calcite calcium carbonate, +1.5% uniaxial strain along [0001]
functional: PBEsol
calculated minimum direct band gap: 5.074 eV

BeZnSeTe [P3m1], -0.75% biaxial strain in the (0001) plane
functional: HSE06@PBE
calculated minimum direct band gap: 2.241 eV

IPZn$_2$, two-dimensional (2D) nanosheet, two layers, parallel, I over P
functional: HSE06
calculated minimum direct band gap: 1.603 eV

orthorhombic silicon disulfide [Ibam, No. 72], +2.4% biaxial strain in the (100) plane
functional: HSE06@PBE
calculated minimum direct band gap: 4.230 eV

AsB$_3$N$_2$ [I$\bar{4}$m2, No. 119]
functional: HSE06@PBE
calculated minimum direct band gap: 1.824 eV

zinc-blende BeS [F-43m]
functional: HSE06@PBE
calculated minimum direct band gap: 6.830 eV

GaPO$_4$ (gallium phosphate) [I$\bar{4}$, No. 82], +2.4% uniaxial strain along [110]
functional: r2SCAN
calculated minimum direct band gap: 5.736 eV
observed: unstrained GaPO4 (P3121): band gap 7.1 eV

ZnSiN$_2$ (zinc silicon nitride) [R$\bar{3}$m, No. 166]
functional: PBE
calculated minimum direct band gap: 2.811 eV

3C-silicon carbide [F$\bar{4}$3m, No. 216], at 4 GPa
functional: r2SCAN
calculated minimum direct band gap: 5.085 eV
observed: SiC (cubic, F-43m) at ambient pressure: smallest direct gap 6.0 eV (300 K)

magnesium aluminate spinel [Fd$\bar{3}$m, No. 227]
functional: PBE0@PBE
calculated minimum direct band gap: 7.808 eV

Al$_2$Os [I4/mmm, No. 139], +1% biaxial strain in the (110) plane, other dimensions held
functional: GW (G0W0@PBEsol)
calculated minimum direct band gap: 1.821 eV

wurtzite magnesium telluride, -4.5% biaxial strain in the (0001) plane
functional: HSE06@PBE
calculated minimum direct band gap: 3.118 eV
observed: unstrained MgTe (β, wurtzite, P63mc): band gap 3.49 eV (direct)

wurtzite CdS [P63mc]
functional: PBE+D4
calculated minimum direct band gap: 1.192 eV
observed: band gap 2.42 eV (wurtzite, at Γ)

half-Heusler ScPdSb [F-43m]
functional: r2SCAN
calculated minimum direct band gap: 1.254 eV

AgCl$_3$Li$_2$ [Immm, No. 71], +2.4% biaxial strain in the (100) plane
functional: HSE06
calculated minimum direct band gap: 5.100 eV

AlO$_3$Y [P3m1, No. 156]
functional: SCAN
calculated minimum direct band gap: 3.778 eV

MgCdZnO3 [P3m1], (11-20) surface, 6.7 Å film
functional: PBE
calculated minimum direct band gap: 1.350 eV

Al$_2$La$_2$O$_9$Y$_2$ [P3m1, No. 156]
functional: HSEsol
calculated minimum direct band gap: 3.313 eV

cubic potassium hexafluorosilicate
functional: PBEsol
calculated minimum direct band gap: 7.478 eV
observed: optical gap 9.6 eV (powder, 7.3 K, exciton peak in synchrotron VUV luminescence excitation spectrum)

CLi [Immm, No. 71]
functional: GW (G0W0@PBE)
calculated minimum direct band gap: 5.596 eV

SiO$_2$ (silica) [I4$_1$/amd, No. 141], at 9 GPa
functional: PBE+D3(BJ)
calculated minimum direct band gap: 7.377 eV
observed: SiO2 (P42/mnm) at ambient pressure: optical gap 8.75 eV (single crystal, 290 K, optical absorption threshold)

ordered Ga$_{0.5}$Al$_{0.5}$N [P3m1, No. 156]
functional: HSE06@PBE
calculated minimum direct band gap: 4.213 eV

Sn5S3Se7 [Cm], +3.6% shear strain between [010] and [100]
functional: HSE06@PBE
calculated minimum direct band gap: 1.433 eV

ordered ScTa$_{0.5}$Nb$_{0.5}$O$_4$ [Immm, No. 71]
functional: r2SCAN
calculated minimum direct band gap: 2.802 eV

wurtzite boron phosphide
functional: r2SCAN
calculated minimum direct band gap: 2.906 eV
observed: BP (F-43m): smallest direct gap 4.25 eV (film, photo- and electroreflectance)

zinc-blende aluminum phosphide, at 8 GPa
functional: HSE06
calculated minimum direct band gap: 4.679 eV
observed: AlP (zincblende, F-43m) at ambient pressure: smallest direct gap 3.62 eV (300 K, excitonic gap, photoluminescence)

rock-salt cesium chloride [Fm$\bar{3}$m, No. 225]
functional: HSE06
calculated minimum direct band gap: 6.277 eV
observed: CsCl (CsCl type, Pm-3m): band gap 8.3 eV (mostly low-temperature values)

AlN$_3$Sc$_2$ [I4/mmm, No. 139], +3% uniaxial strain along [001]
functional: revPBE
calculated minimum direct band gap: 0.528 eV

ordered Sc$_{0.5}$Al$_{0.5}$N [P$\bar{4}$m2, No. 115]
functional: PBEsol
calculated minimum direct band gap: 2.864 eV

ordered Cd$_{0.5}$Zn$_{0.5}$S [P$\bar{4}$m2, No. 115], +2.4% biaxial strain in the (001) plane, other dimensions held
functional: LDA+U
calculated minimum direct band gap: 1.276 eV

Al6As5Sb [P3m1], -0.5% biaxial strain in the (0001) plane
functional: HSE06@PBE
calculated minimum direct band gap: 1.343 eV

Li$_2$O (lithium oxide) [Fm$\bar{3}$m, No. 225], -3% biaxial strain in the (001) plane, other dimensions held
functional: GW (G0W0@PBEsol)
calculated minimum direct band gap: 8.428 eV